{"formula": "hexagonal As2 Fe1 Ta6", "sg": "P-62m, #189", "xc": "r2SCAN", "energy above hull [meV/atom]": 76, "cohesive energy [eV/atom]": 6.75, "states at Fermi level [per eV per atom]": 0.61, "unenhanced Sommerfeld coefficient [mJ/(mol K²)]": 13.05, "density [g/cm³]": 14.58, "formation energy with spin-orbit coupling [eV/atom]": -0.296}
{"formula": "NiSi", "sg": "C2/m", "xc": "PBEsol+DMFT", "electronic heat capacity coefficient γ [mJ/(mol K²)]": 1.950, "expt.": "NiSi (Pnma): Sommerfeld coefficient 1.73 mJ/(mol K²)"}
{"formula": "CuTe2", "sg": "Pa-3", "xc": "r2SCAN", "energy above hull [meV/atom]": 56, "cohesive energy [eV/atom]": 2.82, "states at Fermi level [per eV per atom]": 0.60, "unenhanced Sommerfeld coefficient [mJ/(mol K²)]": 4.26, "density [g/cm³]": 7.24, "formation energy with spin-orbit coupling [eV/atom]": -0.003}
{"formula": "rhombohedral Hg1 Pd2 Rb2", "sg": "R-3m, #166", "xc": "r²SCAN+rVV10", "energy above hull [meV/atom]": 9, "cohesive energy [eV/atom]": 2.40, "states at Fermi level [per eV per atom]": 0.42, "unenhanced Sommerfeld coefficient [mJ/(mol K²)]": 5.00, "density [g/cm³]": 5.01, "formation energy with spin-orbit coupling [eV/atom]": -0.155}
{"formula": "orthorhombic Ni1 Pt1 Ru2", "sg": "Pmmm, #47", "xc": "PET-OMAD-S (machine-learned potential)", "lowest optical phonon at the zone centre (negative if imaginary) [cm⁻¹]": 143.0, "mean linear thermal expansion coefficient at 300 K [10⁻⁶/K]": 8.249, "mean Grüneisen parameter at 300 K": 2.369, "heat capacity at constant pressure at 300 K [J/(mol K)]": 95.80, "entropy at 298.15 K [J/(mol K)]": 126.44}
{"formula": "orthorhombic C1 N2 Zr3", "sg": "Immm, #71", "xc": "r2SCAN", "isochoric heat capacity (50 K) [J/(mol K)]": 11.4, "isochoric heat capacity (100 K) [J/(mol K)]": 44.4, "isochoric heat capacity (200 K) [J/(mol K)]": 92.4, "isochoric heat capacity (298 K) [J/(mol K)]": 117.0, "isochoric heat capacity (600 K) [J/(mol K)]": 139.8, "isochoric heat capacity (1000 K) [J/(mol K)]": 145.8}
{"formula": "Mn3Ni", "sg": "Pm-3m", "xc": "PBEsol+DMFT", "remark": "doubtful: the result may owe much to the strain of another method's geometry", "electronic heat capacity coefficient γ [mJ/(mol K²)]": 26.460}
{"formula": "rhombohedral F1 N1 Th1", "sg": "R-3m, #166", "xc": "r2SCAN", "isochoric heat capacity (50 K) [J/(mol K)]": 12.0, "isochoric heat capacity (100 K) [J/(mol K)]": 31.2, "isochoric heat capacity (200 K) [J/(mol K)]": 53.1, "isochoric heat capacity (298 K) [J/(mol K)]": 62.7, "isochoric heat capacity (600 K) [J/(mol K)]": 71.4, "isochoric heat capacity (1000 K) [J/(mol K)]": 73.5}
{"formula": "hexagonal Co1 Fe1 Si1", "sg": "P-62m, #189", "xc": "r2SCAN", "energy above hull [meV/atom]": 109, "cohesive energy [eV/atom]": 4.97, "states at Fermi level [per eV per atom]": 0.35, "unenhanced Sommerfeld coefficient [mJ/(mol K²)]": 2.43, "density [g/cm³]": 6.96}
{"formula": "Nb2MoTe4", "sg": "P63/m", "xc": "PET-MAD, harmonic, on a structure that the potential relaxed and DFT didn't", "ratio of the lowest phonon gap's upper edge to its lower (1 if there is no gap) by a learned potential": 1.03, "zero-point energy by a learned potential [meV per atom]": 27.3, "vibrational entropy at 298 K by a learned potential [J/(mol K)]": 258.3}
{"formula": "orthorhombic In1 Mg1 N1", "sg": "Imma, #74", "xc": "PET-MAD, harmonic, at constant volume, on a structure that the potential relaxed and DFT didn't", "harmonic heat capacity at 298 K by a learned potential [J/(mol K)]": 61.5}
{"formula": "orthorhombic Cs2 Mn1 Te2", "sg": "Ibam, #72", "xc": "r²SCAN+rVV10", "vibrational entropy (50 K) [J/(mol K)]": 65.5, "vibrational entropy (100 K) [J/(mol K)]": 131.5, "vibrational entropy (200 K) [J/(mol K)]": 211.0, "vibrational entropy (298 K) [J/(mol K)]": 259.5, "vibrational entropy (600 K) [J/(mol K)]": 345.5, "vibrational entropy (1000 K) [J/(mol K)]": 409.0}
{"formula": "orthorhombic Cs1 La1 Te3 Zn1", "sg": "Cmcm, #63", "xc": "r²SCAN+rVV10", "isochoric heat capacity (50 K) [J/(mol K)]": 87.6, "isochoric heat capacity (100 K) [J/(mol K)]": 126.6, "isochoric heat capacity (200 K) [J/(mol K)]": 143.4, "isochoric heat capacity (298 K) [J/(mol K)]": 146.4, "isochoric heat capacity (600 K) [J/(mol K)]": 148.8, "isochoric heat capacity (1000 K) [J/(mol K)]": 149.4}
{"formula": "amorphous Si55La26Zr19 oxynitride with 35% N", "xc": "r²SCAN+rVV10", "remark": "a learned potential made the glass", "vibrational entropy at 300 K [k_B per atom]": 2.06, "zero-point energy [meV/atom]": 86.0}
{"formula": "a-Si–Mg–Y–Al–O–N (26.4 at.% Si, 7.2 at.% Mg, 4.7 at.% Y, 4.3 at.% Al, 25.3 at.% O and 32.1 at.% N)", "xc": "r²SCAN+rVV10", "remark": "a learned potential made the glass", "vibrational entropy at 300 K [k_B per atom]": 1.60, "zero-point energy [meV/atom]": 97.6}
{"formula": "cubic Ga1 Nb1 Pt1", "sg": "F-43m, #216", "xc": "PET-OMAD-S (machine-learned potential)", "lowest optical phonon at the zone centre (negative if imaginary) [cm⁻¹]": 193.9, "mean linear thermal expansion coefficient at 300 K [10⁻⁶/K]": 7.506, "mean Grüneisen parameter at 300 K": 1.734, "heat capacity at constant pressure at 300 K [J/(mol K)]": 71.31, "entropy at 298.15 K [J/(mol K)]": 97.65}
{"formula": "rhombohedral Ba1 Hg1 O2", "sg": "R-3m, #166", "xc": "r²SCAN, harmonic, at constant volume", "harmonic heat capacity at 298 K by r2SCAN [J/(mol K)]": 87.2}
{"formula": "chalcopyrite CdSiAs₂", "xc": "r2SCAN", "mean linear thermal expansion coefficient at 300 K [10⁻⁶/K]": 5.397, "mean Grüneisen parameter at 300 K": 0.706, "heat capacity at constant pressure at 300 K [J/(mol K)]": 91.12, "entropy at 298.15 K [J/(mol K)]": 132.56, "expt.": "standard entropy 150.8 J/(mol K)"}
{"formula": "tetragonal Co1 Hf2 Ni9", "sg": "P4/mmm, #123", "xc": "r2SCAN", "energy above hull [meV/atom]": 58, "cohesive energy [eV/atom]": 5.22, "states at Fermi level [per eV per atom]": 0.75, "unenhanced Sommerfeld coefficient [mJ/(mol K²)]": 21.2, "density [g/cm³]": 10.9, "formation energy with spin-orbit coupling [eV/atom]": -0.285}
{"formula": "rhombohedral Cl6 Cs1 Re1", "sg": "R-3, #148", "xc": "r²SCAN+rVV10", "energy above hull [meV/atom]": 6, "cohesive energy [eV/atom]": 3.40, "states at Fermi level [per eV per atom]": 0.48, "unenhanced Sommerfeld coefficient [mJ/(mol K²)]": 9.04, "density [g/cm³]": 4.09, "formation energy with spin-orbit coupling [eV/atom]": -1.312}
{"formula": "tetragonal Hg2 N1 V6", "sg": "P4/mmm, #123", "xc": "PBEsol+DMFT", "electronic heat capacity coefficient γ [mJ/(mol K²)]": 33.102}
{"formula": "monoclinic Ca1 F5 Mo1", "sg": "C2/c, #15", "xc": "r²SCAN+U", "vibrational entropy (50 K) [J/(mol K)]": 17.5, "vibrational entropy (100 K) [J/(mol K)]": 56.7, "vibrational entropy (200 K) [J/(mol K)]": 129.5, "vibrational entropy (298 K) [J/(mol K)]": 185.5, "vibrational entropy (600 K) [J/(mol K)]": 296.8, "vibrational entropy (1000 K) [J/(mol K)]": 383.6}
{"formula": "orthorhombic In6 Sc5 Zr1", "sg": "Immm, #71", "xc": "r2SCAN", "energy above hull [meV/atom]": 6, "cohesive energy [eV/atom]": 3.88, "states at Fermi level [per eV per atom]": 0.54, "unenhanced Sommerfeld coefficient [mJ/(mol K²)]": 15.1, "density [g/cm³]": 6.26}
{"formula": "tetragonal Eu1 In1 N1", "sg": "P4/nmm, #129", "xc": "r2SCAN", "energy above hull [meV/atom]": 0.0, "cohesive energy [eV/atom]": 3.91, "states at Fermi level [per eV per atom]": 0.78, "unenhanced Sommerfeld coefficient [mJ/(mol K²)]": 5.49, "density [g/cm³]": 8.09}